Calculated properties

* Ga3LaBaO7 (Cmm2): an estimate of Ce³⁺'s light (r²SCAN+U ΔSCF and a learned potential's force constants) estimated Stokes shift of the Ce³⁺ emission 0.26 eV, est. emission FWHM per band (Ce³⁺ doublet, 300 K) 210 meV
* BiIn2NiPd (P3m1), neutral interstitial Ni (Ni_i), 30-atom supercell, elemental reference states: AM05 (remark: doubtful: it includes the strain energy of another functional's geometry) defect formation energy 0.38 eV
* TiSeS (P2/m): r²SCAN+rVV10 orbital-resolved DOS at E_F for Ti 3d (eV⁻¹ per Ti atom) 0.18, orbital-resolved DOS at E_F for Se 4p (eV⁻¹ per Se atom) 0.066, orbital-resolved DOS at E_F for S 3p (eV⁻¹ per S atom) 0.034
* Cu(SCN)2 (P-1): HSE06 calculated lowest direct bandgap 2.27 eV; vs measured: band gap 1.3 eV (triclinic chain structure, powder, diffuse reflectance)
* Tl2CuAgS4 (I-42m): HISS conduction-band effective mass 0.10 mₑ
* InSrNaAs2 (C2/m): r²SCAN+rVV10 b-axis hole mass m_h,b 0.17 mₑ, m_h* (6° from c*) 0.97 mₑ, effective mass of holes at 6° to the a-axis 9.1 mₑ
* FeOF (iron(III) oxyfluoride) (Pnma), for T = 600 K: r²SCAN+U median speed of the phonons responsible for heat conduction along the hardest heat-flow direction 2.3 km/s, median τ_ph (heat carriers, lowest-κ direction) 2.4 ps
* SnK2Si6O15 (P-1): r2SCAN energy above hull (E_hull) 0.0 meV/atom, atomisation energy per atom 5.97 eV/atom, density 3.08 g/cm3, energy of formation including the spin-orbit interaction -2.815 eV/atom
* chalcopyrite CdGeAs2 (I-42d), temperature: 300, grain: 50: r2SCAN κ_ph ∥ c (300 K, BTE, r2SCAN) 7.42 W m⁻¹ K⁻¹, r2SCAN lattice thermal conductivity for 50 nm grains normalized to the bulk value at 300 K 31 %; vs measured: thermal conductivity 4.8 W/(m K)
* SnSb6Te10 (R-3m): r²SCAN+rVV10 average net Bader charge per Sn atom 0.68 e, average net Bader charge per Sb atom 0.60 e, average net Bader charge per Te atom -0.43 e
* monoclinic Bi2Rh, p-type transport: r²SCAN+SOC (remark: The undoped crystal's own electrons and holes change the coefficient by 10 μV/K or more up to 10²⁰ per cm³ at 300 K, up to 10²¹ at 600 K and up to 10²¹ at 900 K, and the second set's often at heavier doping and lower temperature too. Those values, of which some even have their sign reversed, hang on the overlap, and on giving electrons and holes the same relaxation time. HSE06 gives these bands no gap) S (600 K, doping 1e+18 cm⁻³) 0 μV K⁻¹, S (600 K, doping 1e+19 cm⁻³) 3 μV K⁻¹, S (600 K, doping 1e+20 cm⁻³) 23 μV K⁻¹, S (600 K, doping 1e+21 cm⁻³) 80 μV K⁻¹
* Ga4Cu3RhSr2 (P-4m2): r2SCAN electronic DOS at the Fermi energy 0.47 per eV per atom
* ThSb (Fm-3m), (110) surface, ending in half a plane of ThSb over ThSb: r²SCAN+rVV10 surface formation energy 1.21 J m-2
* In5CsS8 (C2/m): r2SCAN energy above hull (E_hull) 1 meV/atom, atomisation energy per atom 3.49 eV/atom, density 4.68 g/cm3
* NpBaK2Te4 (P2/m): r²SCAN+rVV10 atomisation energy per atom 3.81 eV/atom, density 5.09 g/cm3, energy of formation including the spin-orbit interaction -1.440 eV/atom
* RhMoSi (Pnma): r2SCAN (remark: the magnetic order is undecided) net spin moment 0.00 μB/atom
* InCu4La (F-43m): r2SCAN energy above hull (E_hull) 38 meV/atom, atomisation energy per atom 3.88 eV/atom, density 8.45 g/cm3
* MoNa2F6 (P4_2/mnm): r²SCAN+U calculated lowest direct bandgap 1.95 eV
* MgBi2Ba3O9 (P-3m1): r2SCAN threshold photon energy ħω_ib for interband absorption 0.57 eV, solar absorptance α_s (opaque) 84 %, T_lum (film thickness 10 nm) 81 %, spectral width of the hyperbolic regime 0.00 eV, average interband ε₂ between 800 and 2500 nm 1.5
* AgMg2AlS4 (I-42m), (101) surface: r²SCAN+rVV10 (remark: may be polar) surface formation energy 1.01 J m-2
* Dy2O2(SO4) (dysprosium oxysulfate) (C2/c): r2SCAN volume per atom 11.7 Å^3/atom
* GaIr16Si15 (Cm): r2SCAN E_form -0.71 eV/atom
* Ba2CaZn (P4/mmm): r2SCAN zinc site moment 0.04 μB
* BaZnPuO5 (C2/c): r2SCAN energy above hull (E_hull) 97 meV/atom, atomisation energy per atom 5.20 eV/atom, density 6.77 g/cm3, energy of formation including the spin-orbit interaction -2.644 eV/atom
* Cu2SrS2 (I4/mmm): PBEsol elastic stiffness constant C13 53.48 GPa, elastic stiffness constant C33 136.3 GPa, elastic stiffness constant C44 19.62 GPa, Hill-averaged Poisson ratio 0.331, speed of sound (longitudinal, polycrystalline) 4.758 km/s, v_t (polycrystal) 2.393 km/s
* Co5TiSc4 (P4/mmm): r2SCAN bulk resistivity times mean free path along the axis where the product is largest 21.6 ×10⁻¹⁶ Ω m², transport spin polarisation 51 %
* BeCdSe2 (I-42d): r2SCAN largest linear electro-optic coefficient 2.46 pm/V, max. electro-optic FOM (n³r) 38.8 pm/V, largest n³r divided by the dielectric constant along the field 4.15 pm/V
* CuGaTe2 (copper gallium ditelluride) (R3m): r²SCAN+rVV10 (remark: may be too low, without LO-TO splitting) highest lattice vibrational frequency 244 1/cm
* Y2(CN2)3 (yttrium cyanamide) (R-3c): r2SCAN bulk modulus K 80 GPa
* W2CuBiO8 (P-1), vacancy on the O sublattice (VO), Wyckoff 2i, at 0.5 0.73 0.92 in direct coordinates: HSE06 (-1/-2) defect level above the top of the valence band 1.81 eV, (-1/-2) defect level below the bottom of the conduction band 0.54 eV
* La2NICl2 (C2/m): r²SCAN+rVV10 La 5d orbital occupancy per atom 1.6, lanthanum 5d band centre (filled states only, valence band top at zero) -2.30 eV, La 4f orbital occupancy per atom 0.2, lanthanum 4f band centre (filled states only, valence band top at zero) -1.27 eV, N 2p orbital occupancy per atom 3.9, nitrogen 2p band centre (filled states only, valence band top at zero) -0.79 eV
* Fe4Rh2Pd3 (P-3m1): r2SCAN E_form -0.12 eV/atom